Computed values

Calculations on the CaMnF6(100) surface in C2/m (7.8 Å thick film) with HSE06 yield a surface electron affinity of 5.55 eV. Calculations on Sc2InYN4 in P2/m with r²SCAN yield a lowest zone-centre optic mode frequency (negative when imaginary) of 117.2 cm^-1, a direction-averaged lattice contribution to the thermal conductivity at 300 K of 9.751 W/m-K and an average lattice thermal conductivity of the isotopically pure crystal at 300 K of 9.755 W/m-K. Calculations on interstitial N in CaSiN2 in Pbca with r2SCAN with HSE06 band edges (remark: further charges may be stable) yield an emission FWHM at 300 K for electron capture in charge state 0 of 0.74 eV. With r2SCAN with HSE06 band edges, we obtain for interstitial H in Zr3SiO8 in I-42m (in the growth that favours it most) a defect formation energy at mid-gap of 1.13 eV. With r2SCAN + SOC, we obtain for electrons in Cu2MgSnSe4 in P-42m (remark: The undoped crystal's own electrons and holes change the coefficient by 10 μV/K or more up to 10¹⁹ per cm³ at 300 K, up to 10²⁰ at 600 K and up to 10²⁰ at 900 K, and the second set's often at heavier doping and lower temperature too. Those values, of which some even have their sign reversed, hang on the overlap, and on giving electrons and holes the same relaxation time. r2SCAN can close a real gap. HSE06 gives these bands a gap of 0.40 eV) a Seebeck coefficient α for a doping density of 1e+18/cm³ at 300 K of 6 μV K⁻¹, a Seebeck coefficient α for a doping density of 1e+19/cm³ at 300 K of -2 μV K⁻¹ and a Seebeck coefficient α for a doping density of 1e+20/cm³ at 300 K of -41 μV K⁻¹. With r²SCAN, we obtain for Ba3Sr2Ca4Mg3Si6O24 in P3 an average QTAIM atomic volume of Ba of 22.5 Å³, an average QTAIM atomic volume of Sr of 15.4 Å³, an average QTAIM atomic volume of Ca of 11.9 Å³, an average QTAIM atomic volume of Mg of 4.5 Å³, an average QTAIM atomic volume of Si of 2.8 Å³ and an average QTAIM atomic volume of O of 14.8 Å³. With r2SCAN+U, we obtain for Mn3Nb6O11 in P-3m1 a B0 of 195 GPa. Calculations on VSn3Se8 in P2/m with LDA yield an electronic DOS in a window of about ±0.4 eV centered on the Fermi energy of 0.475 states/eV per atom, a spin polarisation near the Fermi level of 33.58 % and a largest local spin magnetic moment μ_spin of 0.825 μB. Calculations on the 121Sb Mössbauer spectrum of Sb2C4O5F12 in C2/c with r2SCAN+rVV10 yield a Sb IS vs. InSb of 9.02 mm/s, a Sb quadrupole interaction eQV_zz of 5.35 mm/s, an electric field gradient Vzz at Sb of -12.2 ×10²¹ V/m² and an EFG asymmetry parameter η at the Sb site of 0.34. With r2SCAN with HSE06 band edges, we obtain for a missing W atom (VW) in Sr3W2O9 in C2/c (remark: further charges may be stable) an E(−2/−1) - E_VBM of 2.60 eV, an E_CBM - E(−2/−1) of 1.70 eV, an E(−4/−2) - E_VBM of 3.10 eV, an E_CBM - E(−4/−2) of 1.19 eV, an E(−6/−4) - E_VBM of 3.11 eV and an E_CBM - E(−6/−4) of 1.19 eV. With r²SCAN, we obtain for the Ti3W5Co2(110) surface in P4/mmm a vacuum work function of 4.61 eV. Calculations on antisite As on the In sublattice (AsIn) in In2AlAs3 in I-4m2 with r2SCAN+rVV10 with HSE06 band edges yield an E(+1/+2) - E_VBM of 0.11 eV, an E_CBM - E(+1/+2) of 1.01 eV, an E(0/+1) - E_VBM of 0.52 eV and an E_CBM - E(0/+1) of 0.60 eV. With r²SCAN, we obtain for SrAg2Sn2 in I4/mmm a cell volume per atom of 25.7 Å3/atom. Measurements on SrAg2Sn2 (I4/mmm) find a volume of 25.58 Å³/atom (diffraction). With r²SCAN, we obtain for V2NiRh in P4/mmm an unscreened Drude plasma energy of 6.02 eV, a lowest of the three principal unscreened plasma energies of 5.89 eV, a lowest plasmon excitation energy of 11.99 eV, a localized surface plasmon resonance quality factor −ε1/ε2 at 633 nm of 0.22, a solar absorptance at zero transmittance of 33 % and a fraction of daylight transmitted by a 10-nm-thick film of 13 %. With r2SCAN+rVV10, we obtain for C10H7Br5O in P-1 an average QTAIM atomic volume of C of 8.8 Å³, an average QTAIM atomic volume of H of 6.7 Å³, an average QTAIM atomic volume of O of 14.0 Å³ and an average QTAIM atomic volume of Br of 34.0 Å³. Calculations on RbAu2PSe4 in I222 ((001) plane strained biaxially by +0.75%) with r²SCAN yield a cell volume per atom of 29.9 Å3/atom. With HSE06 + SOC, we obtain for AgTeSe3 in C2/m an undoped Seebeck coefficient α at 300 K (scattering rate ∝ DOS) of -288 μV K⁻¹, an undoped Seebeck coefficient α at 600 K (scattering rate ∝ DOS) of -171 μV K⁻¹ and an undoped Seebeck coefficient α at 900 K (scattering rate ∝ DOS) of -124 μV K⁻¹. Calculations on BeSnSb2 in I-42d with r2SCAN+rVV10 yield a first-order pressure coefficient of the electronic gap of -35.4 meV/GPa, a calculated hydrostatic deformation potential of the gap (dE_g/dlnV) of 1.91 eV, a calculated slope of the minimum direct gap vs. ln(V/V0) of 1.96 eV and a bulk modulus −V(∂P/∂V) of 53.9 GPa. Calculations on GaAl3P2As2 in Cmm2 with PBEsol yield a calculated direct band gap of 1.144 eV. Calculations on K2ZnSiSe4 in Fddd (T = 300 K) with r2SCAN+rVV10 yield a lattice thermal conductivity along the a axis of 1.0 W/m-K, a lattice thermal conductivity along the b axis of 0.37 W/m-K and a LTC along the c-axis of 0.45 W/m-K. Calculations on Eu4OBr6 in P6_3mc with r2SCAN+rVV10 yield an electron mass m* in the basal (ab) plane of 0.33 m0 and an electron effective mass along [001] of 0.32 m0. With r2SCAN+rVV10, we obtain for As–Sb–Se glass (11 at.% As, 50 at.% Sb and 39 at.% Se) (remark: a learned potential made the glass; this method failed its lab check; its conductivities tend to be low) a κAF(300 K) of 0.171 W/m-K and a thermal diffusivity D at T = 300 K of 0.128 mm²/s. With r2SCAN+rVV10, we obtain for a random alloy of HgS0.5Te0.5 in P3221 a mixing energy of 27.2 meV per atom, a solid-solution interaction parameter W of 0.217 eV per shared site, a D_calc of 8.40 g/cm3 and an excess volume relative to Vegard's law of 2.0 %. With r²SCAN, we obtain for BaIr4Se8 in C2/m an energy separation between the two highest valence bands of 0.00 eV. Calculations on Ni3InSnSe2 in R-3m with PBEsol yield a shear modulus G of 39 GPa and a Young's modulus of 102 GPa. Calculations on Ti2Ag in I4/mmm with r²SCAN yield a temperature coefficient of resistivity at 300 K of 0.36 % per K, a 77 K resistivity of 3.6 μΩ-cm, a lowest 8 nm nanowire resistivity among the three axes at 300 K of 29 μΩ-cm, an electronic mean free path λ at T = 300 K weighted by contribution to the current of 7.4 nm, a Drude relaxation time at 300 K of 14 fs and a κel at 300 K from the Wiedemann–Franz relation of 33 W/m-K. Calculations on C40H32N2O4 in P-1 with r2SCAN+rVV10 yield a carbon 2p occupation number per atom of 2.8, a centroid of the occupied C 2p PDOS (E_VBM = 0) of -4.31 eV, a hydrogen 1s occupation number per atom of 0.7, a centroid of the occupied H 1s PDOS (E_VBM = 0) of -5.48 eV, an oxygen 2p occupation number per atom of 4.7 and a centroid of the occupied O 2p PDOS (E_VBM = 0) of -3.29 eV. With r2SCAN+U, we obtain for KAcCuO3 in C2/m a Cu–O nearest-neighbor distance of 1.94 Å, an Ac–O nearest-neighbor distance of 2.52 Å and a K–O nearest-neighbor distance of 2.77 Å. With r²SCAN, we obtain for Pd8TeS in P-4 ([110]–[001] shear strain: +1.5%) an electronic DOS in a window of about ±0.2 eV centered on the Fermi energy of 0.459 states/eV per atom, a strain-induced change in total energy of 0.448 meV per atom and a shear stress τ of 0.592 GPa. With r²SCAN, we obtain for GaAl3N2As2 in Cm ((010) plane strained biaxially by -0.5%) a lattice parameter along the a axis of 12.88 Å, a unit-cell parameter b of 3.566 Å, a lattice parameter c of 6.106 Å, a D_calc of 4.376 g/cm3, an average nearest-neighbor distance ⟨dNN⟩ of 2.072 Å and a shortest bond length from N to its first coordination sphere of 1.967 Å. Calculations on a sheet of CdCl2-type CoCl2 in R-3m (1L nanosheet) with rev-vdW-DF2 yield a cleavage energy of 0.24 J/m². With r2SCAN+rVV10, we obtain for Rb2Cr2TiTe6 in C2/m a N(EF) with SOC of 0.20 per eV per atom.